ordered Mg0.25Cd0.75Se (R3m) was studied in PET-OMAD-S (machine-learned potential), where its volume equals 27.6 Å³ per atom.
InAl2GaBAs5 (Cm) was studied in PET-MAD-S 1.6 (machine-learned potential), where its volume equals 21.7 Å³ per atom.
Sr2Mg5Si3 (P4mm) was studied in DFT (r2SCAN), where its volume equals 23.9 Å³ per atom.
TiPdPb (F-43m) was studied in MACE-MPA-0 (machine-learned potential), where its volume equals 21.1 Å³ per atom.
Within DFT (r2SCAN), La2Pt4Sn3Ge (P-4m2) is found to have a volume of 22.0 Å³ per atom.
Li3Cu3MnO8 (R-3m) was studied in r2SCAN+U, where its volume equals 9.2 Å³ per atom.
GeNb2O6 (C2/c) was studied in DFT (r2SCAN), where its volume equals 12.7 Å³ per atom.
Within r2SCAN+U, Li4MnIrO6 (C2) is found to have a volume of 8.7 Å³ per atom.
Within r2SCAN+rVV10, Sn3Bi (Immm) is found to have a volume of 28.6 Å³ per atom.
CsScFe2F10 (Pmma) was studied in PBE+U, where its volume equals 14.4 Å³ per atom.
Within r2SCAN+U, Co2InAlO6 (Pna2_1) is found to have a volume of 9.9 Å³ per atom.
PtAl7 (P2/m) was studied in HSEsol+SOC, where its volume equals 15.4 Å³ per atom.
MgZn4SSe4 (I-4m2) (-2% uniaxial strain along [001]) was studied in hybrid DFT (HSE06), where its volume equals 23.0 Å³ per atom.
MgAg2SnTe4 (Aem2) was studied in PET-MAD-S 1.6+D3(BJ) (machine-learned potential), where its volume equals 33.0 Å³ per atom.
In2Ga2GeO8 (C2/m) was studied in DFT (PBEsol), where its volume equals 12.5 Å³ per atom.
Within DFT (r2SCAN), MnPaP2N6 (C2/c) is found to have a volume of 10.9 Å³ per atom.
Within r2SCAN+U, CaInMoF6 (P-31c) is found to have a volume of 18.5 Å³ per atom.
Rb5H4Cl (Immm) was studied in SevenNet-0 (machine-learned potential), where its volume equals 30.9 Å³ per atom.
Within DFT (r2SCAN), BaCaZnMg (F-43m) is found to have a volume of 32.7 Å³ per atom.
Within DFT-LDA, Pb3Si4Ge7 (R3m) is found to have a volume of 24.0 Å³ per atom.
Within DFT (r2SCAN), Sc2(HPO3)3 (P6_3/m) is found to have a volume of 13.8 Å³ per atom. When it is measured, the volume is 13.52 Å³/atom (293 K, diffraction).
Zn5S2SeTe2 (R3m) was studied in PET-OMat-S (machine-learned potential), where its volume equals 24.5 Å³ per atom.
W6Mo3Cr3C7N5 (P1) (+0.5% biaxial strain in the (001) plane) was studied in DFT (PBEsol), where its volume equals 9.7 Å³ per atom.
CuAgIn2S4 (I-4) was studied in WC, where its volume equals 22.3 Å³ per atom.